rhombohedral NaDySe2 in R-3m, p-type carriers; r2SCAN with spin–orbit coupling; thermoelectric power at 900 K and a carrier density of 1e+18 cm⁻³: 672 μV K⁻¹; thermoelectric power at 900 K and a carrier density of 1e+19 cm⁻³: 474 μV K⁻¹; thermoelectric power at 900 K and a carrier density of 1e+20 cm⁻³: 284 μV K⁻¹; thermoelectric power at 900 K and a carrier density of 1e+21 cm⁻³: 124 μV K⁻¹
CaF2-type platinum dialuminide; SCAN+rVV10; average volume per atom: 16.7 Å³ per atom [experiment: volume = 17.20 Å³/atom (diffraction)]
monoclinic TlScP2Se7 in C2; r2SCAN+rVV10 shifted to the HSE06 gap; n(0): 2.59; ε∞: 6.73; optical constant n at 589 nm: 2.90; optical anisotropy Δn in the long-wavelength limit: 0.110; birefringence (λ = 589 nm): 0.229; direct absorption onset at α = 1 μm⁻¹: 2.29 eV
monoclinic RaEuF5 in C2/c; r²SCAN; conduction-band density-of-states effective mass: 33 m0; effective density of states in the conduction band at room temperature: 4.7e+21 per cm³; separation between the lowest conduction band and the next one of the same spin: 3.74 eV; density of states effective mass of holes: 38 m0; NV (300 K): 5.9e+21 per cm³; VB1–VB2 splitting in the spin channel of the VBM: 0.00 eV
hexagonal RbCoH3 in P63/mmc; r²SCAN; rubidium electric field gradient (Vzz): 5.34 ×10²¹ V/m²; EFG asymmetry parameter η at the Rb site: 0.01; abs(CQ) for Rb: 17.2 MHz; highest Rb NQR frequency: 8.62 MHz; EFG asymmetry parameter η at the Co site: 0.03
magnesium metasilicate post-perovskite, shear strain of +1.12% between the [010] and [100] directions; rigid-ion Morse (force field); frequency of the lowest Γ-point optical mode (negative values denote imaginary frequencies): 140.0 1/cm
orthorhombic Ta6Mo5Fe in Immm; r²SCAN; density of states at the Fermi level: 0.56 per eV per atom
cubic BaTaF7 in Pa-3, V_F defect, Wyckoff position 24d at (0.1, 0.13, 0.77); r2SCAN with HSE06 band edges; ε(+1/0) − Ev: 6.63 eV; Ec − ε(+1/0): 1.43 eV
orthorhombic Na2MgAlF7 in Imma; r²SCAN; enthalpy of formation: -3.58 eV per atom
rhombohedral Cs2NaPu3O12 in R-3m; r2SCAN+U; ΔE_hull: 37 meV per atom; ρ: 6.15 g cm⁻³
monoclinic K3Ce2TiS6 in C2/m; r2SCAN+rVV10; ΔE_hull: 56 meV per atom; cohesive energy Ec: 4.82 eV per atom; ρ: 3.43 g cm⁻³
SrRuZn in P-6m2; MS2; D(E) averaged from about 0.2 eV below to about 0.2 eV above EF: 0.762 states/eV per atom; mean Fermi velocity ⟨vF⟩: 3.633 10⁵ m/s
Ta3W3Mo2 in Immm; r²SCAN; unscreened intraband plasma energy: 6.69 eV; smallest principal Drude plasma energy ħω_p: 5.53 eV; −ε′/ε″ (633 nm): 0.10; total solar absorptance of an opaque surface: 35 %; visible light transmittance of a 10 nm film: 19 %; energy width ΔE of the hyperbolic window: 0.00 eV
monoclinic strontium aluminum fluoride (SrAlF5) in P21/c, Sm_Sr defect, Wyckoff position 4e at (0.18, 0.22, 0.36); HSE06 (remark: 4f levels left out); ε(+1/0) − Ev: 8.70 eV; Ec − ε(+1/0): 1.12 eV
Pd7CuSb2 in I4/mmm; r²SCAN; unscreened intraband plasma energy: 5.08 eV; smallest principal Drude plasma energy ħω_p: 4.66 eV; −ε′/ε″ (633 nm): 0.32; total solar absorptance of an opaque surface: 35 %; visible light transmittance of a 10 nm film: 27 %; energy width ΔE of the hyperbolic window: 0.00 eV
tetragonal La12In3Ga in P4/mmm; r²SCAN; La 5d partial density of states at the Fermi level per eV per La atom: 1.29; La 4f partial density of states at the Fermi level per eV per La atom: 0.14; In 5s partial density of states at the Fermi level per eV per In atom: 0.009; In 5p partial density of states at the Fermi level per eV per In atom: 0.64; Ga 4s partial density of states at the Fermi level per eV per Ga atom: 0.008; Ga 4p partial density of states at the Fermi level per eV per Ga atom: 0.69